First-principles data

## half-Heusler NaZnAs
PBEsol results
ΔE_f: -0.2 eV atom⁻¹

## orthorhombic Ag2CrO4 (Pnma)
r2SCAN+rVV10 results
ΔE_f: -1.2 eV atom⁻¹
experiment: formation enthalpy = -731.5 kJ/mol, or -1.083 eV/atom (298 K, Barin's thermochemical tables)

## tetragonal Li2HgSnSe4 (I-42m)
r2SCAN+rVV10 results
ΔE_f: -0.8 eV atom⁻¹

## Ag2InGa (P4/mmm)
r2SCAN+rVV10+SOC results
ΔE_f: 0.0 eV atom⁻¹

## tetragonal Ni2AlSi3 (P-4m2)
r2SCAN results
ΔE_f: -0.5 eV atom⁻¹

## tetragonal PtCuAl2 (P4/mmm)
PET-OMat-S (machine-learned potential) results
ΔE_f: -0.6 eV atom⁻¹

## trigonal Y2BeZn2Si (P3m1)
r2SCAN results
ΔE_f: -0.5 eV atom⁻¹

## rhombohedral RbLaSe2 (R-3m)
r2SCAN results
ΔE_f: -2.1 eV atom⁻¹

## tetragonal Sr2NiZrO6 (I4/m)
r2SCAN results
ΔE_f: -2.7 eV atom⁻¹

## tetragonal scheelite BiVO4 (I41/a)
PBE results
ΔE_f: -2.0 eV atom⁻¹

## tetragonal Nb5Se4 (I4/m)
r2SCAN+rVV10 results
ΔE_f: -0.8 eV atom⁻¹

## cubic NbAuZn (F-43m)
HSE06 results
ΔE_f: 0.1 eV atom⁻¹

## MgSiO2(OH)2 (Pm)
HSE06+D3 results
ΔE_f: -2.2 eV atom⁻¹

## rhombohedral NiZrCl6 (R-3)
r2SCAN+U results
ΔE_f: -1.6 eV atom⁻¹

## Ir3Al2Si4 (C2/m)
r2SCAN results
ΔE_f: -0.6 eV atom⁻¹

## Zr5Pt3O (P63/mcm)
r2SCAN results
ΔE_f: -1.5 eV atom⁻¹